Crystal, Space group, Case, Method, Remark, Result, observed
C13H15FN2O3, P-1, -, r2SCAN+rVV10, -, 2p orbital population per C atom (occupied states) 2.8; C 2p-band center vs. VBM (occupied states) -4.68 eV; 1s orbital population per H atom (occupied states) 0.7; H 1s-band center vs. VBM (occupied states) -5.07 eV; 2p orbital population per O atom (occupied states) 4.5; O 2p-band center vs. VBM (occupied states) -3.05 eV, -
Ca2NH, P-3m1, -, HISS+SOC, -, lowest optical phonon frequency at Γ (imaginary shown as negative) 80.68 cm-1, -
GaVF6, R-3, -, r2SCAN+U, -, vibrational free energy at 50 K 58 meV/atom; vibrational free energy at 100 K 56 meV/atom; vibrational free energy at 200 K 47 meV/atom; vibrational free energy at 298 K 29 meV/atom; vibrational free energy at 600 K -64 meV/atom; vibrational free energy at 1000 K -243 meV/atom, -
NaB(OH)4, P21/c, -, r2SCAN+rVV10, -, distance to the convex hull 0.0 meV/atom; cohesive energy 4.47 eV atom⁻¹; density ρ 2.02 g/cm3, "NaB(OH)4 (triclinic, P-1): density = 1.905 g/cm³ (298 K)"
Sn3VO5, P21/c, -, r2SCAN+U+rVV10, -, heat of formation -1.8 eV atom⁻¹, -
Ta5Co, C2/m, -, r2SCAN meta-GGA, -, bulk modulus B 202 GPa, -
MnFe11Co4Pd2Ni2, I4mm, -, PET-OMat-S (machine-learned potential), -, modulus of rigidity (Hill average) 63.26 GPa; polycrystalline Young's modulus (Hill) 167.5 GPa; C11 248.8 GPa; C12 74.95 GPa; C13 145.1 GPa; C33 200.3 GPa, -
TlIrF6, R-3m, -, r2SCAN meta-GGA, -, computed Eg (direct) 0.30 eV; computed band gap including spin-orbit coupling 0.34 eV, -
Tb7PtI12, R-3, -, r2SCAN+rVV10, -, G 15.7 GPa; E 38.8 GPa; Poisson's ratio 0.24; density ρ 6.44 g/cm3; bulk modulus of elasticity 24.5 GPa; universal anisotropy 0.25, -
Mo4WAl, C2/m, +2% biaxial strain in the (001) plane, DFT-LDA, -, density of states N(E) averaged over approximately EF ± 0.2 eV 0.612 states/eV per atom, -
AgCuS, Cmcm, holes, HSE06 with spin–orbit coupling, -, peak relaxation-time-normalized power factor at room temperature with S at least 100 μV K⁻¹ in absolute value 4.4 ×10¹⁰ W/(m K² s); peak relaxation-time-normalized power factor at 600 K with S at least 100 μV K⁻¹ in absolute value 24 ×10¹⁰ W/(m K² s), -
Zn2TiGeO6, R3, -, HISS, -, computed bandgap energy 5.2 eV, -
DyMnO3, P63cm, -, HSE06 hybrid DFT, 4f levels left out, computed bandgap energy 2.6 eV, -
Na2Cu(OH)4, Pna21, -, r2SCAN meta-GGA, -, Na phonon band center 196 cm-1; Cu phonon band center 201 cm-1; O phonon band center 365 cm-1; H phonon band center 1666 cm-1, -
TiAg3Zn12, P4/mmm, "neutral zinc monovacancy (VZn), 2h site at (0.5, 0.5, 0.25), Zn-rich conditions", r2SCAN meta-GGA, -, defect formation energy without geometry optimisation 0.26 eV; change in total magnetic moment 0.0 μB, -
Ba2Ca2Sb2O, I4/mmm, electrons, r2SCAN with spin–orbit coupling, "The undoped crystal's own electrons and holes change the coefficient by 10 μV/K or more up to 10¹⁸ per cm³ at 600 K and up to 10¹⁸ at 900 K, and the second set's often at heavier doping and lower temperature too. Those values hang on the gap, and on giving electrons and holes the same relaxation time. r2SCAN usually makes a gap too narrow. HSE06 gives these bands a gap of 0.72 eV", thermopower S with 1e+18 carriers/cm³ at 600 K -408 μV K⁻¹; thermopower S with 1e+19 carriers/cm³ at 600 K -229 μV K⁻¹; thermopower S with 1e+20 carriers/cm³ at 600 K -85 μV K⁻¹, -
Ba4MgS5, R-3m, -, DFT-LDA, -, heat of formation -2.2 eV atom⁻¹, -
Cs2Pu2Cl7, Cmmm, -, r2SCAN+rVV10, -, μ_0M_s 0.35 T; spin polarisation at the Fermi level 100 %, -
Y4PdZn3, P4/mmm, -, r2SCAN meta-GGA, -, hyperbolic window width 0.00 eV; average interband ε₂ between 800 and 2500 nm 28, -
IO2F, P212121, holes, r2SCAN with spin–orbit coupling, -, thermopower S with 1e+18 carriers/cm³ at 900 K 789 μV K⁻¹; thermopower S with 1e+19 carriers/cm³ at 900 K 590 μV K⁻¹; thermopower S with 1e+20 carriers/cm³ at 900 K 393 μV K⁻¹; thermopower S with 1e+21 carriers/cm³ at 900 K 200 μV K⁻¹, -
MgB7, Imma, -, r2SCAN meta-GGA, -, volume per atom 8 A^3/atom, "volume = 7.95 Å³/atom (293 K, diffraction)"
Ba2MgO3 (001), C2/c, "outermost layer O, subsurface Ba, from the bulk band edges", r2SCAN meta-GGA, -, conduction band minimum below the vacuum level 0.6 eV, -
YSc3O6 (30-1), P21/m, "outermost layer 2 O, subsurface O", r2SCAN meta-GGA, -, surface energy per unit area 1.2 J/m^2, -
MgSiAs2, Pna21, -, r2SCAN meta-GGA, -, effective mass of electrons 0.40 mₑ, -